First-principles data

Calculations on hexagonal scandium oxysulfide in No. 194 with r2SCAN+rVV10 yield a formation enthalpy of -3.39 eV/atom. In experiments on it, the formation enthalpy is -1828 kJ/mol, or -3.789 eV/atom (hexagonal, 298 K).

With HSE (25% exact exchange, 33% in cubic BN) defect energies in mass action, we obtain for BAs (dopant: Be, doping density: 10^17.7/cm³, growth: 900 °C at anion share 1) a log10 hole carrier concentration (cm-3) of 17.57, a decimal logarithm of the solubility in atoms per cubic centimetre of 18.97 and a supersaturation (μ − μ_sat) of -0.584 eV.

Calculations on tetragonal GaAl2As2Sb in No. 119 with GGA-PBEsol yield a formation enthalpy of -0.25 eV/atom.

Calculations on BaTl2Bi2S2 in R-3m with r2SCAN+rVV10 yield a crystallographic density D_x of 7.44 g cm⁻³, an energy relative to competing phases of 22 meV/atom and an energy of cohesion of 3.45 eV/atom.

Calculations on KYS2 in R-3m with GGA-PBE yield a crystallographic density D_x of 3.05 g cm⁻³, an energy relative to competing phases of -186 meV/atom and an energy of cohesion of 4.71 eV/atom.

With GGA-PBE, we obtain for ZrMoNi11 in Imm2 a largest atomic spin magnetic moment of 0.000 Bohr magnetons.

Calculations on trigonal calcium aluminum silicide CaAl2Si2 in No. 164 with GGA-PBEsol yield a crystallographic density D_x of 2.42 g cm⁻³ and a total density of states (TDOS) at E_F of 0.15 per eV per atom.

Calculations on B1 barium selenide with GW (G0W0 from PBE) yield a computed bandgap energy of 3.10 eV. Experiment gives BaSe (Fm-3m) a band gap of 3.42 eV (NaCl type, single crystal, 2 K, indirect, X conduction band to Gamma valence band).

With GGA-PBEsol, we obtain for tetragonal Ga2AlNAs2 in No. 119 (+1% biaxial strain in the (001) plane) (remark: doubtful: the gap is so narrow that the bands may be crossed or inverted) a computed direct gap E_g,dir of 0.033 eV.

With PBE+D3(BJ), we obtain for rhombohedral AlBNP in No. 160 (+4.5% shear strain between [1-100] and [0001]) a computed bandgap energy of 0.55 eV.

Calculations on cubic ScCu2Al intermetallic in No. 225 with r²SCAN yield a highest zone-centre vibrational wavenumber excluding the longitudinal-optical (LO) shift of 292 1/cm, a frequency of the lowest-lying optical mode of 120 1/cm and an rms vibrational wavenumber of 196 1/cm.

With r2SCAN+rVV10, we obtain for monoclinic strontium indium arsenide Sr3In2As4 in No. 15 a crystallographic density D_x of 5.05 g cm⁻³, an energy relative to competing phases of 22 meV/atom and an energy of cohesion of 3.64 eV/atom.

Calculations on wurtzite zinc oxide (at 2 GPa) with GGA-PBE yield a harmonic mean of the directional hole effective masses of 0.414 mₑ. When ZnO (P63mc) at ambient pressure is measured, the hole mass is 0.59 m_e (overall value).

With r²SCAN, we obtain for trigonal LuZnPSe in No. 156 a crystallographic density D_x of 6.67 g cm⁻³, an energy relative to competing phases of 37 meV/atom and an energy of cohesion of 4.21 eV/atom.

Calculations on orthorhombic Y3Zn11 intermetallic in No. 71 with r²SCAN yield a Fermi velocity of 5.29 10⁵ m/s.

With DD-r2SCANH with spin-orbit coupling, we obtain for monoclinic rubidium sodium copper sulfide RbNaCu6S4 in No. 8 a computed bandgap energy of 1.38 eV.

With r2SCAN+rVV10, we obtain for monoclinic molybdenum tetraphosphide in No. 15 a crystallographic density D_x of 4.51 g cm⁻³, an energy relative to competing phases of -60 meV/atom, an energy of cohesion of 4.45 eV/atom and a total density of states (TDOS) at E_F of 0.06 per eV per atom.

With rev-vdW-DF2, we obtain for a 2D sheet of orthorhombic ordered W0.5Mo0.5S2 in No. 51 (1 layer) a cleaving energy of 0.48 J m-2.

With r²SCAN, we obtain for tetragonal strontium palladium silicide SrPd2Si2 in No. 139 a crystallographic density D_x of 6.40 g cm⁻³, an energy of cohesion of 4.63 eV/atom and a total density of states (TDOS) at E_F of 0.542 per eV per atom.

With GGA-PBE, we obtain for orthorhombic VGeSi in No. 62 a crystallographic density D_x of 5.77 g cm⁻³, an energy relative to competing phases of 121 meV/atom, an energy of cohesion of 4.80 eV/atom and a total density of states (TDOS) at E_F of 0.77 per eV per atom.

Calculations on tetragonal lithium indium oxide in No. 141 (+2% biaxial strain in the (001) plane) with GGA-PBEsol yield a min. optical phonon freq. at Γ (imag. as negative) of 137.9 1/cm.

With r²SCAN, we obtain for rhombohedral BaPd3 intermetallic in No. 166 a volume of 20.4 Å³ per atom.

With r²SCAN, we obtain for InPaF6 in P42/m an energy relative to competing phases of 26 meV/atom.

With r2SCAN+U+rVV10 fit to orders, Monte Carlo, we obtain for tetragonal cesium manganese chloride Cs2MnCl5 in No. 123 an antiferromagnetic ordering temperature T_N by total-energy mapping of 57 K.

Calculations on tetragonal cesium sodium tin nitride CsNaSnN2 in No. 115 with GGA-PBE (remark: doubtful) yield a density of states within about 0.2 eV of the Fermi energy of 0.057 states/eV per atom.

Calculations on UO2Cl2 in Pnma with r2SCAN+rVV10 yield a magnetic moment per atom of 0.00 μB per atom.

Calculations on tetragonal K2HF in No. 123 with GGA-PBE yield a polycrystalline longitudinal sound velocity of 4.486 km/s, a polycrystalline transverse sound velocity of 2.654 km/s and a Debye temperature derived from elastic moduli of 316.9 K.

With GGA-PBEsol, we obtain for rhombohedral ordered Sc0.5Ga0.5N in No. 160 a min. optical phonon freq. at Γ (imag. as negative) of 123.1 1/cm, a mean high-frequency relative permittivity of 6.714, a static refractive index n(0) averaged over directions of 2.591 and a birefringence n_∥ − n_⊥ relative to the optic axis of -0.068.

With RPBE against the same mixture, we obtain for Ca3HgTl in Pmc21 (compare: mixture) an energy above the competing-phase mixture (RPBE) of 10 meV/atom.

Calculations on cubic KYPb intermetallic in No. 216 with HSE yield a magnetic moment per atom of 0.00 μB per atom.

Calculations on cubic zinc selenide (-2% biaxial strain in the (001) plane) with PET-OMat-S+D3(BJ) (machine-learned potential) yield a volume of 22.3 Å³ per atom. Measurements on unstrained ZnSe (F-43m) find a volume of 22.55 Å³/atom (diffraction).

Calculations on rhombohedral Ru3SnGeS2 in No. 166 with r²SCAN yield a crystallographic density D_x of 7.90 g cm⁻³, an energy relative to competing phases of 208 meV/atom, an energy of cohesion of 4.77 eV/atom and a total density of states (TDOS) at E_F of 0.24 per eV per atom.